With r2SCAN, we obtain for KTl(SH)2 (I4/m) a computed direct band gap with SOC of 2.11 eV.

With r²SCAN+U, we obtain for CsNp₂F₇ (Amm2, orthorhombic) a first-neighbor distance r(Np–F) of 2.33 Å and a first-neighbor distance r(Cs–F) of 3.23 Å.

With r²SCAN+rVV10, we obtain for AgGaSe₂(110) deposited on AgAlSe₂(110), coincidence cell 2 (remark: not checked against measurements) a valence band offset ΔEv (positive if lower in AgAlSe₂) of 0.28 eV and a conduction band offset ΔEc (positive if lower in AgAlSe₂) of -0.68 eV.

Calculations on LiAgOsBr₆ (P3̄1c, trigonal) with r²SCAN+rVV10 yield an in-plane (ab) electron effective mass of 3.6 mₑ and an effective electron mass in the c direction of 26 mₑ.

Calculations on Sr5W2N7 (P-1) with r2SCAN yield an elastic stiffness C45 of 5.0 GPa, an elastic stiffness C46 of 1.5 GPa and an elastic stiffness C56 of 5.2 GPa.

Calculations on interstitial H in YAl₃N₄ (Cm, monoclinic) (growth conditions giving the lowest defect formation energy) with r²SCAN with HSE06 band edges (remark: further charges may be stable) yield a defect formation energy at the valence band maximum (q = +1) of -1.74 eV and a defect formation energy at the valence band maximum (q = -1) of 4.24 eV.

With r2SCAN, we obtain for Sr₂Mg₁₂In₇ (P3̄, trigonal) a mean Sr Bader volume of 22.3 Å3, a mean Mg Bader volume of 9.6 Å3 and a mean In Bader volume of 54.8 Å3.

With HSE06, we obtain for ordered IrRh₂Al₁.₅Ga₁.₅ (Pmmm, orthorhombic) (superlattice, 2/2 stacking) a computed Eg of 0.00 eV.

Calculations on RbSr₂Nb₃O₁₀ (P4/mmm, tetragonal) with HSE06 yield an ε_inf of 3.93, a real part of the refractive index of 1.98, a linear birefringence of 0.124, a reflectance in the transparent region below the gap of 0.109 and an electronic polarizability of 27.8 Å³ per formula unit.

With r2SCAN, we obtain for Ba₅AlRh₂O₁₁ (Pnma, orthorhombic) a Vzz(Al) of -1.81 ×10²¹ V/m², a (Vxx − Vyy)/Vzz at the Al site of 0.64, a magnitude of the Al quadrupole coupling constant of 6.41 MHz and a frequency of the uppermost Al NQR line of 1.80 MHz.

With r2SCAN, we obtain for CuNbS₃ (Pnma, orthorhombic) an electron effective mass m* of 1.80 mₑ.

With HSE06, we obtain for a (101̄4) slab of rhombohedral AlF₃ (F-terminated, with AlF beneath, from the bulk band edges) a conduction band minimum below the vacuum level of 3.63 eV.

With HSE06, we obtain for CdSrBiAsO₆ (R3, rhombohedral) a volume of 13.1 Å^3/atom.

With r2SCAN, we obtain for Ba2CuAg (Pmc21) a formation enthalpy of -0.11 eV atom⁻¹.

With r2SCAN, we obtain for Cu substituting for Ir in Fe7Ir (P4/mmm) (1 in 4) a DOS within ~0.4 eV of EF of 0.660 states/eV per atom, an electron spin polarization in an energy window around EF of -48.98 %, a cell spin magnetic moment of 78.34 μB and a largest atomic spin magnetic moment of 2.905 μB.

Calculations on Hf₃Cu₄Ge₄ (Immm, orthorhombic) with HSE06 yield a computed Eg of 0.00 eV.

With r²SCAN + SOC, we obtain for CuMg2InSe4 (Cm) (remark: The undoped crystal's own electrons and holes change the coefficient by 10 μV/K or more up to 10¹⁸ per cm³ at 300 K, up to 10¹⁹ at 600 K and up to 10²⁰ at 900 K, and the second set's often at heavier doping and lower temperature too. Those values, of which some even have their sign reversed, hang on the gap, and on giving electrons and holes the same relaxation time. r2SCAN usually makes a gap too narrow. HSE06 gives these bands a gap of 1.02 eV) an intrinsic carrier concentration at 300 K of 6.4e+16 per cm³, an intrinsic carrier concentration at 600 K of 2.3e+18 per cm³ and an intrinsic carrier concentration at 900 K of 1e+19 per cm³.

With r2SCAN, we obtain for Ca₂LaNbO₆ (Pc, monoclinic) a formation enthalpy of -3.37 eV atom⁻¹.

Calculations on CsCaZrF₇ (Cmcm, orthorhombic) with r²SCAN shifted to the HSE06 gap yield a direct optical absorption onset E_onset at 1 μm⁻¹ of 8.93 eV, a computed onset–gap separation (E_onset − E_gap) of 0.52 eV, a direct optical absorption onset E_onset at 10 μm⁻¹ of 9.26 eV, an α_dir(589 nm) of 0.00 per μm and a limiting efficiency of a 0.5-micrometre-thick solar cell based on the direct absorption spectrum of 0.0 %.

Calculations on A15 Ti₃Ir with PBEsol+DMFT yield a max. long-lived d moment (PM state) of 0.199 μB, a largest instantaneous d-electron local moment of 1.632 μB and a ratio of the quasiparticle effective mass to the band mass of 1.189.

With r²SCAN+rVV10, we obtain for As₅Se₇₂Sn₁₄Te₉ glass (remark: a learned potential made the glass; its conductivities tend to be high) a Cahill-Watson-Pohl minimum thermal conductivity at T = 300 K of 0.24 W m⁻¹ K⁻¹, a Cahill–Pohl κ_min in the high-temperature limit of 0.24 W m⁻¹ K⁻¹, a longitudinal speed of sound of 2.09 km/s and a transverse elastic wave velocity of 1.10 km/s.

Calculations on BaGa2O4 (P6322) with SOGGA11 (remark: doubtful) yield a hole effective mass (harmonic mean over directions) of 2.593 mₑ.

Calculations on MgMnGa₂O₆ (R3, rhombohedral) with r²SCAN+U yield a θCW of -3.3 K.

With r²SCAN+U, we obtain for β-CoO₂H (remark: has imaginary modes; without LO-TO splitting) a highest-frequency Γ mode without LO–TO splitting of 1354 cm⁻¹.

Calculations on C₀.₅₅Si₀.₄₅ glass (2.660 g/cm3) with r²SCAN+rVV10 (remark: a learned potential made the glass; the glass is under strong stress; this method failed its lab check; its conductivities tend to be low) yield a κAF at 100 K of 0.580 W m⁻¹ K⁻¹, a κAF at 150 K of 0.908 W m⁻¹ K⁻¹, a κAF at 200 K of 1.13 W m⁻¹ K⁻¹, a κAF at 250 K of 1.29 W m⁻¹ K⁻¹, a κAF at 400 K of 1.52 W m⁻¹ K⁻¹ and a κAF at 500 K of 1.59 W m⁻¹ K⁻¹.

With MACE-MPA-0 (machine-learned potential), we obtain for geikielite (MgTiO₃) (ordered R3̄ structure with 25% unlike-atom pairs) a volume of 10.6 Å^3/atom. In experiments on MgTiO3 (R-3), the volume is 10.25 Å³/atom (diffraction).

With r2SCAN, we obtain for α-quartz-type BAsO₄ a frequency of the highest polar LO mode of 1130 cm⁻¹.

Calculations on Hf₂ZrN (Cmmm, orthorhombic) with MACE-MPA-0 (machine-learned potential) yield a lowest optical-branch frequency at the BZ center (negative for an imaginary mode) of 77.69 cm⁻¹.

With r2SCAN, we obtain for Dy₂Zn(SO₄)₂(TeO₃)₂ (P1̄, triclinic) an electron effective mass me* at 5° to [111̄] of 1.2 mₑ, an electron effective mass me* at 24° to [11̄1] of 4.5 mₑ and an electron effective mass me* at 4° to [11̄1̄] of 14 mₑ.

Calculations on LiPtIn2 (Fm-3m) with PBEsol yield a DOS within ~0.2 eV of EF of 0.251 states/eV per atom, a mean carrier speed at the Fermi energy of 10.83 10⁵ m/s, a Drude ħω_p (rms average over x, y and z) of 6.963 eV and a mean ρ0 × λ over crystal directions of 11.86 10⁻¹⁶ Ω m².

Calculations on LiSr₃NbO₆ (R3̄c, rhombohedral) with PBEsol yield a volume of 13.8 Å^3/atom.

With r²SCAN+rVV10 shifted to the HSE06 gap, we obtain for C₁₀H₇BrN₂O₂ (P1̄, triclinic) a computed onset–gap separation (E_onset − E_gap) of 0.10 eV, a direct optical absorption onset E_onset at 10 μm⁻¹ of 2.51 eV, an α_dir(589 nm) of 0.00 per μm and a limiting efficiency of a 0.5-micrometre-thick solar cell based on the direct absorption spectrum of 13.3 %.